First-principles data

r2SCAN+U run on Cs2RbNpF8 in I-4m2 finished: energy above hull = 0.0 meV/atom, density = 4.86 g/cm³
r2SCAN run on Cs2Tl3AgF12 in R-3m finished: mean Bader charge (Cs) = 0.95 e, mean Bader charge (Tl) = 1.93 e, mean Bader charge (Ag) = 0.81 e, mean Bader charge (F) = -0.71 e
r2SCAN+rVV10 run on cubic Ir(100)/chalcopyrite MgGeAs2(001) junction finished: shortest distance across = 2.47 Å, interface dipole = 0.649 eV
r2SCAN+rVV10 shifted to the HSE06 gap run on ordered Mg0.2Cd0.8Te in R3m finished: refractive index at long wavelengths = 2.59, electronic permittivity = 6.70, refractive index at 589 nm = 2.92, birefringence at long wavelengths = 0.008, birefringence at 589 nm = 0.011, onset of direct absorption at 1 per μm = 1.84 eV
r2SCAN+rVV10 with HSE06 band edges run on ML SnS supported on Ir(110) (remark: the sheet didn't stay whole; this method failed a lab check: a barrier's change between two contacts, against spectra) finished: electron barrier = 0.551 eV, hole barrier = 1.587 eV
HSE06 with spin–orbit coupling run on Mg2HgTe3 in Cc, p-type carriers finished: Seebeck coefficient at 300 K (doping 1e+18 per cm³) = 506 μV/K, Seebeck coefficient at 300 K (doping 1e+19 per cm³) = 311 μV/K, Seebeck coefficient at 300 K (doping 1e+20 per cm³) = 138 μV/K, Seebeck coefficient at 300 K (doping 1e+21 per cm³) = 41 μV/K
r2SCAN run on VRuIr6 in P4/mmm finished: bulk modulus = 358 GPa
r2SCAN+rVV10 run on K2NpBr6 in P-31m finished: electrons per atom (filled shells, K 3p) = 6.0, band centre from the valence band top (filled shells, K 3p) = -12.23 eV, electrons per atom (filled shells, Np 6d) = 2.2, electrons per atom (filled shells, Np 5f) = 3.9, band centre from the valence band top (filled shells, Np 5f) = -0.65 eV, electrons per atom (filled shells, Br 4p) = 5.4
SevenNet-l3i5+D3(BJ) (machine-learned potential) run on ScTaN2O in P4mm finished: formation energy = -1.83 eV per atom
r2SCAN+rVV10 run on C9H9BN6O3 in P63/m finished: mean electron effective mass = 1.70 electron masses
r2SCAN run on (100) Ca3Zn2S5 surface in Pnma finished: surface energy = 0.34 J/m²
r2SCAN+rVV10 run on BGGSe in P1 finished: mean on site force constant (Ba) = 26 N/m, mean on site force constant (Ga) = 165 N/m, mean on site force constant (Ge) = 226 N/m, mean on site force constant (Se) = 123 N/m
HSE06 run on rubidium dichloroiodide in R-3m finished: computed least direct gap = 3.49 eV, computed band gap with spin-orbit coupling = 3.03 eV, computed least direct gap with spin-orbit coupling = 3.37 eV
r2SCAN with spin–orbit coupling run on KLi2As in Pmmn, holes finished: Seebeck coefficient at 600 K (doping 1e+18 per cm³) = 604 μV/K, Seebeck coefficient at 600 K (doping 1e+19 per cm³) = 406 μV/K, Seebeck coefficient at 600 K (doping 1e+20 per cm³) = 211 μV/K, Seebeck coefficient at 600 K (doping 1e+21 per cm³) = 57 μV/K
HSE06 run on InGaAlN3 in I4mm finished: computed smallest direct gap = 2.702 eV
r2SCAN run on Ni6Au3ZnCu2 in C2/m finished: computed band gap = 0.00 eV
r2SCAN+rVV10 and r2SCAN run on MgZnSnSe4 in I-4 finished: largest shear thickness coupling k2 = 1.7 %, largest clamped film e31f = 0.20 C/m², largest harvesting figure = 0.5 GPa
MVS run on zinc cyanamide in R-3m finished: computed band gap = 2.88 eV [experiment: ZnCN2 (I-42d): band gap = 4.32 eV (indirect gap)]
PBE0 run on sinoite (disilicon dinitride oxide), B_{Si}-V_{N} pair (remark: B_Si–v_N can rearrange into a lower defect; v_N can rearrange into a lower defect) finished: binding energy (positive if they attract) (B_Si(-1) + v_N(+1) → B_Si–v_N(0)) = 3.11 eV, binding energy (positive if they attract) (B_Si(-1) + v_N(-1) → B_Si–v_N(-2)) = -0.95 eV
r2SCAN+rVV10 run on Fe(110) deposited on MgTiO3(10−14) (ilmenite structure) finished: spacing = 1.28 Å
HSE06 run on Ho2MgSe4 in Fd-3m (remark: 4f levels left out) finished: computed least direct gap = 2.14 eV
r2SCAN run on CuAuSb4 in P2_1/c finished: colour CIELAB (L*) = 86, colour CIELAB (a*) = 0.00, colour CIELAB (b*) = -1, colour CIELAB (C*) = 1
r2SCAN+rVV10 run on C13H12N4O2 in P-1 finished: formation energy = -0.11 eV per atom
GW (G0W0 from r2SCAN) run on ordered Pb3CdSe0.5Te3.5 in Pm, O_{i} (q = 0), 32-atom simulation cell finished: computed widest gap near the Fermi level = 0.907 eV, computed gap between filled and empty levels = 0.907 eV